## K3AgSn3Se8 (P4/nbm)
HSE results
computed band gap: 2.06 eV
experiment: band gap 1.8 eV

## LaOs2Zn2C (P4/mmm)
HSE12 results
computed band gap: 0.00 eV

## Ba₃SiSe₄O (R3m, rhombohedral)
r2SCAN+D3(BJ)-ATM results
computed band gap: 3.00 eV

## Th3WN6 (Cmc21)
HSE results
computed band gap: 3.19 eV

## LiMnFeO₄ (Imma, orthorhombic)
r2SCAN+U results
computed band gap: 1.21 eV

## BaSr₂Cu (R3̄m, rhombohedral)
HSE results
computed band gap: 0.00 eV

## Ag2TcI6 (R-3)
HSE results
computed band gap: 1.31 eV

## K₃PSe₃S (Cm, monoclinic)
HSE results
computed band gap: 3.38 eV

## CuIn₂Bi (R3m, rhombohedral), biaxial ε∥ = +1.2%, (0001) plane
r2SCAN-L results
computed band gap: 0.00 eV

## Rb₄CuSi₂O₇ (P1̄, triclinic)
HSE results
computed band gap: 3.81 eV

## SrPtAgGa₂ (100) surface (P4/nmm, tetragonal), 4.4 Å thick
HSE12s results
computed band gap: 0.00 eV

## Cu₂As₂Se₅ (C2/m, monoclinic)
HSE results
computed band gap: 0.00 eV

## K₄Y₃InS₈ (R3̄m, rhombohedral)
r2SCAN+rVV10 results
computed band gap: 1.74 eV

## NaCuCrSe₃ (P2₁/m, monoclinic)
r²SCAN results
computed band gap: 0.00 eV

## K₂CdVCl₆ (Fm3̄m, cubic)
r2SCAN+U+rVV10 results
computed band gap: 2.04 eV

## Sr₂SbBr (P4/mmm, tetragonal)
r2SCAN+rVV10 results
computed band gap: 0.26 eV

## CePr₃N₄ (Cmmm, orthorhombic)
r²SCAN results
remark: 4f levels left out
computed band gap: 0.00 eV

## MnIn2HfO6 (R3)
HSE results
computed band gap: 2.63 eV

## Ta₂NbMn₃Co₃Ga₃ (Imm2, orthorhombic)
HSE results
remark: doubtful
computed band gap: 1.14 eV

## NaCaBeF₅ (C2/c, monoclinic)
r²SCAN results
computed band gap: 7.50 eV

## CrFe₅Al₆ (Cmmm, orthorhombic)
r²SCAN results
computed band gap: 0.00 eV

## GaAl₃As₄ (Amm2, orthorhombic)
WC results
computed band gap: 1.04 eV
experiment: Ga0.25Al0.75As (alloy, F-43m): band gap 2.0 eV (300 K, indirect, Schottky barrier photoresponse)

## Fe₅Ge₂ (Ibam, orthorhombic), biaxial ε∥ = +1%, (001) plane
GGA-PBEsol results
computed band gap: 0.00 eV

## rhombohedral LaAlO₃, [11̄00]–[112̄0] shear strain: +1.5%
QSGW results
computed band gap: 6.12 eV
experiment: unstrained LaAlO3 (R-3c): band gap 5.6 eV (single crystal, optical measurement)

## ScAlN2 (Pmmn)
TASK results
computed band gap: 1.67 eV

## ilmenite-type LiTaO₃
r²SCAN results
computed band gap: 5.00 eV
experiment: LiTaO3 (R3c): band gap 4.7 eV

## TiZrBi (I4/mmm, tetragonal)
HSE results
computed band gap: 0.00 eV

## RbKTlCl₃ (P2₁/m, monoclinic)
HSE results
computed band gap: 4.04 eV

## NaScSe₂ (R3̄m, rhombohedral)
HSE results
computed band gap: 2.21 eV

## Ga4SbAs3 (P-43m)
G0W0 with spin-orbit coupling results
computed band gap: 0.75 eV
experiment: GaAs0.75Sb0.25 (alloy, F-43m): band gap 1.08 eV (film, 300 K, photoemission)

## Rb₂ZnU₃S₈ (R3m, rhombohedral)
HSE results
computed band gap: 2.28 eV

## LuRuO₄ (P2₁/c, monoclinic)
HSE results
computed band gap: 1.90 eV